Crystal  Space group  Case  measured  Theory  Remark  Result
double perovskite Ca₂CoWO₆  -  -  -  r²SCAN+U  -  Néel temperature T_N 21 K; T_ord (mean field) 29 K; Curie–Weiss θ -29 K; magnon bandwidth W 5.2 meV; maximum magnon velocity v_max 3.3 km/s
rhombohedral Hf₆ZrCN₆  R3m  neutral C-on-N antisite (C_N) (site 2 of 6), 56-atom cell, from the pure elements  -  r2SCAN meta-GGA  -  energy of formation 0.97 eV
monoclinic indium bismuth selenide (InBiSe₂)  C2/c  -  -  r2SCAN meta-GGA  -  volume per atom 28.5 Å^3/atom
SnS  Pnma  -  -  r²SCAN+rVV10, harmonic  -  frequency of the lowest-lying optic mode at the Brillouin-zone centre (r²SCAN, imaginary taken as negative) 42 cm-1; ω_max(Γ) (r2SCAN, no LO-TO splitting) 292 cm-1; lowest cell-doubling phonon frequency (r2SCAN, negative if imaginary) 30 cm-1; largest imaginary phonon frequency (r2SCAN, given as negative, 0 if none) 0 cm-1; highest r2SCAN phonon frequency 292 cm-1; average phonon frequency (r2SCAN) 149 cm-1
La3CuO6  P2/m  -  -  HSE06 hybrid DFT  -  calculated min. direct gap 2.61 eV; bandgap calculated with spin–orbit coupling (SOC) 2.34 eV
orthorhombic copper chromium tantalum sulfide (Cu₂Cr₃TaS₈)  Pmma  -  -  r2SCAN meta-GGA  -  volume per atom 17.5 Å^3/atom
tetragonal chromium palladium antimonide (CrPd₆Sb)  P4/mmm  -  -  r2SCAN meta-GGA  -  bare plasma frequency ω_pl 3.21 eV; r.m.s. Fermi speed 2.96 ×10⁵ m/s; figure of merit ρ_0λ 16.2 ×10⁻¹⁶ Ω m²; smallest intraband plasma frequency 2.98 eV; largest principal plasma frequency 3.63 eV; ρ × λ (best axis) 12.6 ×10⁻¹⁶ Ω m²
tetragonal scandium orthotantalate  I4̄m2  -2.25% uniaxial strain along [001]  -  PET-OMAD-S (machine-learned potential)  without LO-TO splitting  highest phonon wavenumber at q = 0 (without LO–TO splitting) 676 cm-1
F solute in Al at 500 K  -  -  -  r2SCAN meta-GGA  -  Gibbs energy of GB segregation -0.723 eV; GB segregation energy at the energetically preferred site -0.688 eV; volume change per dissolved impurity atom 4.63 Å3
orthorhombic argentic fluoride  Pbcn  -  AgF2 (alpha-AgF2, Pbca): band gap = 2.2 eV (ceramic, spectroscopic ellipsometry)  HSE06 hybrid DFT  -  calculated electronic band gap 2.61 eV
trigonal AgIrSbO₆(101̄2) surface  P3̄1c  terminated by 2 O, with 2 O and IrSb beneath  -  r2SCAN meta-GGA  -  outward displacement of the outermost O atoms relative to the slab centre -0.06 Å
ZnₓMn₁₋ₓS (x = 0.5)  F4̄3m  disordered solid solution  -  r2SCAN meta-GGA  -  volume per atom 20.5 Å^3/atom
Cs3CrF7  Pbam  -  -  HSE06 hybrid DFT  -  calculated min. direct gap 2.60 eV
orthorhombic sodium manganese scandium telluride (NaMnScTe₃)  Cmcm  -  -  r²SCAN+rVV10  -  energy above the ground-state hull 46 meV atom⁻¹; E_coh per atom 3.80 eV per atom; ρ 4.94 g/cm3; DFT+SOC formation energy -1.075 eV per atom
rhombohedral dibismuth tritelluride  R3̄m  -  -  r²SCAN+D3  -  calculated band gap E_g of an isolated single layer 1.31 eV
trigonal barium calcium ruthenium oxide (Ba₃CaRu₂O₉)  P3̄m1  at 600 K  -  r2SCAN meta-GGA  -  κ_L along a 2.3 W/(m K); κ_L along b 2.3 W/(m K); LTC along the c-axis 2.0 W/(m K)
orthorhombic NaLuSO  Fdd2  -  -  HSE06 hybrid DFT  doubtful: the cell's symmetry or starting geometry may have kept it from a lower structure  ρ 5.918 g/cm3; mean NN distance 2.343 Å; average distance from O to its 5 nearest neighbors 2.492 Å; average distance from S to its 5 nearest neighbors 2.624 Å
monoclinic Ba₂TiOF₆  Cc  F vacancy (V_F), site 4a at 0.32 0.46 0.05  -  DD-RSH-CAM  further charges may be stable  E(+/0) - E_VBM 5.83 eV
monoclinic cesium indium sulfide (CsIn₃S₅)  P2₁/c  -  -  r²SCAN+rVV10  -  calculated Kane parameter E_p for the transition across the lowest direct bandgap 1.49 eV
monoclinic nickel niobium vanadium oxide (NiNbVO₆)  C2/m  -  -  r2SCAN meta-GGA  -  ρ 5.13 g/cm3; energy above the lowest-energy combination of other phases 40 meV atom⁻¹; E_coh per atom 6.01 eV per atom
trigonal rubidium copper aluminum fluoride (RbCuAlF₆)  P312  -  -  r2SCAN meta-GGA  -  volume per atom 15.4 Å^3/atom
cubic manganese rhodium selenide (MnRh₂Se₄)  Fd3̄m  -  -  r2SCAN meta-GGA  -  shear modulus μ 33.0 GPa; Young modulus 87.9 GPa; Poisson's ratio (μ) 0.33; ρ 6.59 g/cm3; bulk modulus 87.1 GPa; A^U 0.09
orthorhombic bismuthyl nitrate  Aem2  -  -  r2SCAN meta-GGA  -  shear modulus μ 17 GPa; Young modulus 43 GPa
tetragonal lanthanum(III) molybdate  P4̄2₁m  -  -  r2SCAN meta-GGA  -  maximum e_33 over all directions 0.10 C/m²; max. longitudinal piezo coefficient d 2.6 pC/N; max. shear d coefficient 6.7 pC/N; magnitude of the hydrostatic piezoelectric coefficient d_h 0.0 pC/N; longitudinal piezoelectric g constant maximised over direction 32.4 mV m/N; maximum k_t² 0.1 %